Tl₂MgSnTe₄ (space group #121)
functional: AMSET without the carriers' screening of phonons (r²SCAN's bands fitted to HSE06's, with spin-orbit coupling)
POP share of the total hole scattering rate at 600 K (pure crystal): 95 %
thermoelectric power factor (PF) anisotropy ratio, best/worst axis, with hole doping optimized for the best axis (AMSET, T = 600 K): 2.3
p-type PF_max (AMSET, best axis, 600 K): 4.4 μW/(cm K²)
electrical conductivity σ computed with AMSET for 10¹⁹ cm⁻³ hole doping at 600 K: 24 S/cm
μh (p = 10¹⁹ cm⁻³, 600 K, AMSET): 15 cm²/(V s)

YCo₃NiSn (space group #10)
functional: PET-OMat-S (machine-learned potential)
Hill shear modulus: 56.58 GPa
E_VRH: 145.4 GPa
Γ-point frequency of the computational cell's topmost phonon branch: 295.4 cm-1
ΔE_mix vs. Cmmm YNi₄Sn and Cmmm YCo₄Sn: 22.71 meV per atom
polycrystalline Poisson's ratio ν (Hill average): 0.285
polycrystalline longitudinal sound velocity: 4.858 km/s

LaHf₂Ni (space group #123)
functional: BEEF-vdW
remark: without LO-TO splitting
highest optical phonon frequency at Γ: 144 cm-1

cadmium tin phosphide chalcopyrite
functional: r²SCAN
calculated density: 4.77 g/cc
formation energy with respect to competing phases: -26 meV per atom
cohesive energy: 2.95 eV atom⁻¹
expt.: density = 4.85 g/cm³ (chalcopyrite, 298 K, X-ray)

PdNi₃Au₃In₃ (space group #156), -1.6% isotropic strain within the (0001) plane
functional: AM05
DOS near EF (about ±0.2 eV): 0.528 states/eV per atom

Li5Mg2Ag5 (space group C2/m)
functional: r²SCAN
4d-projected local density of states at the Fermi level per eV per silver atom: 0.028

GeNb₂Te₄ (space group #14)
functional: r²SCAN+rVV10 shifted to the HSE06 gap
calculated blueshift of the absorption onset from the bandgap: 0.26 eV
E_onset (direct absorption, α = 10/μm): 0.73 eV
direct optical absorption coefficient α at λ = 589 nm: 28 per μm
theoretical maximum power conversion efficiency of a 0.5 μm thick solar cell from direct absorption: 2.5 %

CoPtNi₃Al₃ (space group #99), neutral point defect Ni_Co, calculated in a cell of 32 atoms
functional: r²SCAN
mean radial shift ⟨Δr⟩ of the defect's first neighbours (negative if inward): 0.010 angstrom
displacement d_max of the most displaced host atom: 0.013 angstrom

a-Ge₂₈As₂₇Se₂₅Te₂₀
functional: r²SCAN
remark: a learned potential made the glass
static relative permittivity: 16.577

LuScSe4 (space group P4mm), 3 + 3 superlattice
functional: r²SCAN
calculated energy band gap: 0.00 eV

RbCu3O2 (space group P-3m1)
functional: r²SCAN+U
V/N: 19.3 Å^3/atom

TiRh3In2 (space group P4/mmm)
functional: r²SCAN
C11: 273 GPa
C12: 114 GPa
C13: 156 GPa
C33: 211 GPa
C44: 81.4 GPa
C66: 75.1 GPa

LaCuO₃ (space group #127)
functional: r²SCAN
V/N: 11.4 Å^3/atom
expt.: LaCuO3 (P4/mmm): volume = 11.59 Å³/atom (diffraction)

C9H6FeO8 (space group P-1)
functional: r²SCAN+rVV10
band-gap shift per unit pressure: 37.7 meV/GPa
calculated slope of Eg versus the natural logarithm of volume: -0.45 eV
calculated direct band gap deformation potential ∂Eg,dir/∂ln V: -0.51 eV
B: 11.8 GPa

Hf₄ZrC₅ (space group #87)
functional: r²SCAN
modulus of rigidity: 189 GPa
tensile modulus: 451 GPa
transverse contraction ratio: 0.19
calculated density: 11.4 g/cc
B: 243 GPa
universal anisotropy index (5G_V/GR + KV/KR − 6): 0.01

Sr₃Ga₂N₄ (space group #52), free carriers (electrons)
functional: HSE06+SOC
peak thermoelectric power factor per relaxation time at 300 K: 2.1 ×10¹⁰ W/(m K² s)
peak thermoelectric power factor per relaxation time at 600 K: 5.9 ×10¹⁰ W/(m K² s)
peak thermoelectric power factor per relaxation time at 900 K: 10 ×10¹⁰ W/(m K² s)

KBeAmF₆ (space group #11)
functional: r²SCAN shifted to the HSE06 gap
long-wavelength refractive index: 1.47
high-frequency dielectric constant: 2.15
n at 589 nm: 1.47
birefringence in the long-wavelength limit: 0.013
birefringence Δn at 589 nm: 0.013
Abbe number (νd): 100

PtSn₂ (space group #14)
functional: r²SCAN
absorption cross section per unit volume of a small sphere in water from 400 to 700 nm: 13 μm²/μm³
absorption cross section per unit volume of a small sphere in water from 700 to 1350 nm: 5.7 μm²/μm³

MgCu₅In₂ (space group #123)
functional: r²SCAN
3d orbital population per Cu atom (occupied states): 9.8
copper 3d band centre (filled states only, Fermi level at zero): -3.31 eV
5s orbital population per In atom (occupied states): 1.4
indium 5s band centre (filled states only, Fermi level at zero): -6.53 eV
5p orbital population per In atom (occupied states): 3.1
indium 5p band centre (filled states only, Fermi level at zero): -3.47 eV

SnTaTe₂ (space group #194)
functional: r²SCAN+rVV10
DOS at the Fermi level: 0.47 per eV per atom

Mg₃₀CdZnO₃₂ (space group #123), neutral point defect V_Cd, Cd-rich limit
functional: r²SCAN
E_f (unrelaxed): 4.60 eV

SeO2 (space group C2/c)
functional: HSE06+D3(BJ)
remark: doubtful: it relaxed to a cell whose proportions differ from the given one's by over 8%
V/N: 14.7 Å^3/atom
expt.: SeO2 (P42/mbc): volume = 14.65 Å³/atom (173 K, diffraction)

Sc6CP2 (space group P21/c)
functional: r²SCAN
worst-axis resistivity scaling figure of merit ρ0 × λ: 61.5 ×10⁻¹⁶ Ω m²
spin polarization of the current: 21 %

ZnAlPSe (space group #160), p-type carriers
functional: r²SCAN+SOC
peak thermoelectric power factor per relaxation time at 300 K for a thermopower magnitude of 100 μV/K or more: 11 ×10¹⁰ W/(m K² s)